We ran PBE+D3(BJ) on Si2N2O (Cmc21) and found that its electron effective mass m* is 0.58 m_e.
We ran DFT (PBEsol) on InTiAlP3 (P3m1) and found that its calculated bandgap is 0.0 eV.
In experiments on Sb (R-3m), the volume is 29.99 Å³/atom (78 K, diffraction). When rhombohedral Sb (R-3m) is calculated with optB86b-vdW, the volume per atom is 31 Å³/atom.
When BeZnS2 (P3m1) (+1% uniaxial strain along [0001]) is calculated with DFT (PBEsol), the mh* (harmonic average over directions) is 0.539 m_e, the strain-induced change in total energy is 0.807 meV/atom and the uniaxial stress σ (positive in tension) is 1.687 GPa.
When ZrIrSi (Pnma) is calculated with r2SCAN meta-GGA, the volume per atom is 16 Å³/atom.
We ran HSE06 hybrid DFT on ZnGa2ZrN4 (R3m) and found that its calculated bandgap is 2.8 eV.
We ran PET-OMAD-S (machine-learned potential) on Li4HCl3 (Pm-3m) (remark: doubtful: the cell and its end members may not have kept one structure) and found that its enthalpy of mixing ΔH_mix from the Fm-3m end members LiCl and LiH is 75.83 meV/atom.
We ran r2SCAN meta-GGA on KNaAl2Si2O8 (P1) and found that its static εr is 7.